DFT results

r2SCAN+SOC gives SrPd2Au4 (I4/mmm) (remark: doubtful: it includes the strain energy of another functional's geometry) a formation energy per atom of -0.5 eV/atom.
r2SCAN+rVV10 predicts that the Pmc2_1 AlGaN2(100) [wurtzite (11-20)]/Cmc2_1 Ca3Ti2O7(110) interface has a work of separation W_sep of 2.57 J m-2, a shortest nearest-neighbor distance across the interface of 1.75 angstrom and an interface dipole (ID) of 0.974 eV.
r2SCAN+rVV10 gives La4P3Cl (Cmmm) a mean Bader atomic volume of lanthanum of 23.1 Å3, a mean Bader atomic volume of phosphorus of 32.3 Å3 and a mean Bader atomic volume of chlorine of 27.2 Å3.
r2SCAN+SOC gives BiSc3S6 (P2_1/m) a S_undoped(900 K) of 474 uV/K.
r2SCAN shifted to the HSE06 gap+SOC predicts that KNa2NpO5 (Immm) has a zero-frequency electronic refractive index of 1.86, an ε_inf of 3.45, a n(589 nm) of 1.92, a birefringence Δn at long wavelengths of 0.046, a double refraction for 589 nm light of 0.027 and a V_d of 16.
r2SCAN+rVV10 predicts that the Cmme Pb2OClF(010)/F-43m GaAs(100) interface has a shortest nearest-neighbor distance across the interface of 2.52 angstrom.
r2SCAN+rVV10 predicts that TlIn2NpI6 (R3) has a density-of-states mass of conduction electrons of 18 m0, an effective DOS N_c (T = 300 K) of 1.9e+21 per cm³, a gap to the next-higher conduction band in the same spin channel of 0.04 eV, an energy distance to the bottom of the conduction band of opposite spin of 0.76 eV, an effective mass (holes) of 2.4 m0 and a hole density-of-states effective mass of 1.9 m0.
optPBE-vdW predicts that PbCd5Se6 (R3) has a hole effective mass (harmonic mean over directions) of 0.999 m0.
r2SCAN+rVV10 gives PrPoCl (P4/nmm) a basal-plane hole effective mass of 0.26 m0 and a hole effective mass along c of 2.0 m0.
r2SCAN predicts that wurtzite boron phosphide (remark: signs depend on the cell's orientation) has a piezoelectric stress constant (e15) of 0.10 C/m², a piezoelectric stress constant (e31) of 0.14 C/m² and a piezoelectric stress constant (e33) of -0.33 C/m².
SCAN+rVV10 predicts that TiAs2O6Cl2 (P-3) has a calculated bandgap of 3.6 eV.
r2SCAN gives CsRh3S5 (C2/m) a cesium 5p occupation number per atom of 5.9, a normalized first moment of the occupied Cs 5p projected density of states about the VBM of -9.17 eV, a rhodium 4d occupation number per atom of 7.8, a normalized first moment of the occupied Rh 4d projected density of states about the VBM of -2.89 eV, a sulfur 3p occupation number per atom of 4.5 and a normalized first moment of the occupied S 3p projected density of states about the VBM of -3.84 eV.
r2SCAN predicts that SrLa3MgAlO8 (Amm2) has a shear modulus of 89.5 GPa, a tensile modulus of 225 GPa, a lateral contraction ratio ν of 0.26, a volumetric mass density of 6.17 g/cm3, a bulk modulus B of 153 GPa and a universal anisotropy of 0.04.
r2SCAN+rVV10 gives glassy HfO2-TiO2-ZrO2 (molar ratio 51:39:10) (remark: a learned potential made the glass) a harmonic c_V at 500 K of 0.439 kJ/(kg K) and a harmonic c_V at 600 K of 0.455 kJ/(kg K).
r2SCAN predicts that NaAgP2O6 (C2/c) has a density-of-states mass of conduction electrons of 0.54 m0, an effective DOS N_c (T = 300 K) of 9.9e+18 per cm³, an E_CB2 − E_CB1 of 2.69 eV, an effective mass (holes) of 5.8 m0, a hole density-of-states effective mass of 6.6 m0 and a valence band effective density of states N_v at 300 K of 4.3e+20 per cm³.
r2SCAN predicts that RbEu(SO4)2 (C2/c) (at 300 K) has a lattice thermal conductivity along the a axis within a single 100 nm grain of 0.53 W m⁻¹ K⁻¹, a b-axis lattice thermal conductivity of a single 100 nm grain of 1.4 W m⁻¹ K⁻¹ and a κ_L ∥ c (within one 100 nm grain) of 1.2 W m⁻¹ K⁻¹.
MACE-MPA-0 (machine-learned potential) gives TiPd (P4/mmm) an average volume per atom of 16 Å³/atom. Experiment gives TiPd (Pm-3m) a volume of 16.08 Å³/atom (diffraction).
r2SCAN predicts that La2MnCuN (P4/mmm) has a La 5d PDOS at E_F (states/eV/La atom) of 1.03, a La 4f PDOS at E_F (states/eV/La atom) of 0.11, a Mn 3d PDOS at E_F (states/eV/Mn atom) of 0.46, a Cu 3d PDOS at E_F (states/eV/Cu atom) of 0.17 and a N 2p PDOS at E_F (states/eV/N atom) of 0.059.
r2SCAN gives La2PbGe2 (P4/mbm) a N(E) within ~0.4 eV of E_F of 0.424 states/eV per atom.
r2SCAN+U+rVV10 predicts that Ti3SeCl7 (P3) (at 300 K) has a lattice thermal conductivity along the a axis within a single 100 nm grain of 3.0 W m⁻¹ K⁻¹, a b-axis lattice thermal conductivity of a single 100 nm grain of 3.0 W m⁻¹ K⁻¹ and a κ_L ∥ c (within one 100 nm grain) of 0.71 W m⁻¹ K⁻¹.
MACE-MPA-0 (machine-learned potential) predicts that Ag2CdPbSSe3 (Amm2) has a formation energy per atom of -0.2 eV/atom.
r2SCAN with HSE06 band edges predicts that NbH2 on 6H-SiC(000-1) (remark: this method failed its lab check) has a Schottky barrier Φ_n of 1.20 eV and a Schottky barrier Φ_p of 1.71 eV.
HSE06 gives stannite Cu2CdGeSe4 (I-42m) a calculated bandgap of 1.0 eV. Measurements on it find a band gap of 1.2 eV (tetragonal stannite, single crystal, 300 K, optical absorption).
HSE06+SOC gives holes in lanthanum yttrium oxide (LaYO3) (Imma) a Seebeck coefficient at 900 K and a carrier concentration of 1e+18 cm⁻³ of 795 uV/K, a Seebeck coefficient at 900 K and a carrier concentration of 1e+19 cm⁻³ of 597 uV/K, a Seebeck coefficient at 900 K and a carrier concentration of 1e+20 cm⁻³ of 401 uV/K and a Seebeck coefficient at 900 K and a carrier concentration of 1e+21 cm⁻³ of 225 uV/K.